In the gas phase, W has a first ionization energy of 7.86 eV as a free atom.

The element Ce has a first ionization energy of 5.54 eV.

The first ionization energy of Bk is 6.20 eV.

Tables give the first ionization energy of Ga as 6.00 eV.

What is the first ionization energy of Ge? It is 7.90 eV.

The measured first ionization energy of O is 13.62 eV.